Calculated properties

r2SCAN+rVV10 shifted to the HSE06 gap predicts that TlAs₄O₆Br [P6/mmm] has an onset of direct absorption at 1 per μm of 4.71 eV, a calculated onset above band gap of 0.37 eV, an onset of direct absorption at 10 per μm of 4.75 eV, a direct absorption at 589 nm of 0.00 per μm and an efficiency of an ideal solar cell 0.5 μm thick by direct absorption of 0.0 %.
DFT (r2SCAN) gives Ba₂BiZnO₆ [Fm-3m] a reflectance (450 nm) of 12 %, a reflectance (550 nm) of 9 %, a reflectance (633 nm) of 8 % and a reflectance (650 nm) of 8 %.
DFT (r2SCAN) predicts that TaVPd4 [Pmmm] has a mean Bader charge (Ta) of 1.33 e, a mean Bader charge (V) of 1.14 e and a mean Bader charge (Pd) of -0.62 e.
HISS predicts that moganite (SiO₂) ((010) biaxial strain, ε = +0.5%) has a calculated smallest direct gap of 9.038 eV. As measured, unstrained SiO2 (P42/mnm) has an optical gap of 8.75 eV (single crystal, 290 K, optical absorption threshold).
r2SCAN+rVV10 predicts that LiTl₂HgCl₅ [Cmc2₁] has a calculated band gap of 2.15 eV.
DFT (r2SCAN) gives La₂As₄O₉ [P-1] an energy above hull of 4 meV/atom, a cohesive energy of 5.22 eV/atom and a density of 4.83 g/cm³.
hybrid DFT (HSE06) gives Dy₂MoO₅ [P4/m] (remark: 4f levels left out) a calculated band gap of 1.36 eV.
DFT (r2SCAN) predicts that Mn₃GeN [I4/mcm] has a nearest neighbours (Mn–N) of 1.99 Å and a nearest neighbours (Mn–Ge) of 2.58 Å.
r2SCAN+U gives Bi11Co2O20 [P1] a hole mass (at 8° from [10−1]) of 1.1 m_e, a hole mass (at 7° from [1−11]) of 1.8 m_e and a hole mass (at 15° from [111]) of 3.0 m_e.
hybrid DFT (HSE06) gives antimony incorporated on the aluminum site in amorphous Al₄₀O₆₀ (at.%) (⟨…⟩ over sites) (remark: this method failed its lab check; a learned potential made the glass) a transition level above valence band (+2/0) of 2.13 eV and a transition level below conduction band (+2/0) of 3.34 eV.
r2SCAN and HSE06 gives La₃CuO₆ [Cmc2₁] a highest polar longitudinal frequency of 595 cm-1.
DFT (r2SCAN) gives Sr3Ca2Pt2 [C2/c] a nearest neighbours (Ca–Pt) of 2.87 Å and a nearest neighbours (Sr–Pt) of 3.12 Å.
DFT (PBEsol) gives B4P2BiSb [P-4m2] a lowest optical phonon at the zone centre (negative if imaginary) of 87.09 cm⁻¹.
r2SCAN+rVV10 predicts that the hexagonal NbAu₂ (11-20)/tetragonal BaHfN₂ (001) interface has a shortest distance across of 1.96 Å and an interface dipole of 4.19 eV.
r2SCAN+U gives Na₂FeAlSi₄O₁₂ [C2] an energy above hull of 1 meV/atom and a density of 3.46 g/cm³.
hybrid DFT (HSE06) predicts that Y₂Ga₂AlBAs₆ [C2] has an energy of formation of -0.44 eV per atom.
DFT (r2SCAN) gives Mn₂GeS₄ [Fd-3m] a states at the Fermi level of 0.062 per eV per atom.
DFT (r2SCAN) gives Sc₅In [Cm] a net moment of 0.00 μB per atom.
DFT (r2SCAN) gives CoN [F-43m] a net moment of 0.00 μB per atom.
DFT (r2SCAN) gives BaO3 [Aea2] an electrons per atom (filled shells, Ba 5p) of 5.9, a band centre from the valence band top (filled shells, Ba 5p) of -11.54 eV, an electrons per atom (filled shells, O 2p) of 4.4 and a band centre from the valence band top (filled shells, O 2p) of -3.85 eV.
DFT (r2SCAN) gives La₆MnSn₂S₁₄ [P3] (300 K) a frequency below which heat is carried (50%) of 33 cm-1 and a frequency below which heat is carried (90%) of 62 cm-1.
DFT (r2SCAN) predicts that Ti₃NbMn [C2/m] has a largest spin moment within a sphere of 2.54 μB.
DFT (r2SCAN) gives an ultrathin sheet of Sb₂SeS₂ (+1.5% in-plane biaxial strain) a mean distance to the nearest neighbour of 2.524 Å, a height between the outermost atoms of 5.108 Å, a shortest distance from Sb to its first shell of neighbours of 2.418 Å and a longest distance from Sb to its first shell of neighbours of 3.269 Å.
DFT (r2SCAN) predicts that BeZnSi2P4 [I-4] has a rms displacement along one axis at 0 K (Be) of 0.067 Å, a rms displacement along one axis at 0 K (Zn) of 0.044 Å, a rms displacement along one axis at 0 K (Si) of 0.047 Å and a rms displacement along one axis at 0 K (P) of 0.046 Å.
DFT (r2SCAN) predicts that NiCu2 [Pnma] has a colour CIELAB (L*) of 83, a colour CIELAB (a*) of 1, a colour CIELAB (b*) of 3 and a colour CIELAB (C*) of 3.
DFT (r2SCAN) predicts that TiCoRhSn [F-43m] has a calculated band gap of 0.00 eV.
r2SCAN+rVV10 gives ordered ZrSe₀.₅S₁.₅ [C2/m] a mean electron mass of 0.53 electron masses.
DFT (r2SCAN) predicts that RbCu5S3 [Pmma] has an energy of formation of -0.46 eV per atom.
DFT (r2SCAN) gives CaLa₂Ni₉ [R-3m] a mean Bader charge (Ca) of 1.34 e, a mean Bader charge (La) of 1.16 e and a mean Bader charge (Ni) of -0.41 e.
DFT (r2SCAN) predicts that Fe₃Al₂Si [P-3m1] has a transverse speed of sound in a polycrystal of 4.066 km/s and an elastic Debye temperature of 603.9 K.
r2SCAN with spin–orbit coupling gives electrons in CsH2PO4 [P21] a highest power factor over relaxation time (300 K) of 2.9 ×10¹⁰ W/(m K² s), a highest power factor over relaxation time (600 K) of 8.0 ×10¹⁰ W/(m K² s) and a highest power factor over relaxation time (900 K) of 14 ×10¹⁰ W/(m K² s).
DFT (r2SCAN) gives SrRhF₆ [Fm-3m] a field gradient Vzz (Sr) of -3.36 ×10²¹ V/m², a field gradient's asymmetry (Sr) of 0.00, a quadrupole coupling size (Sr) of 24.8 MHz, a highest NQR line (Sr) of 4.13 MHz, a field gradient Vzz (Rh) of -27.0 ×10²¹ V/m² and a field gradient's asymmetry (Rh) of 0.00.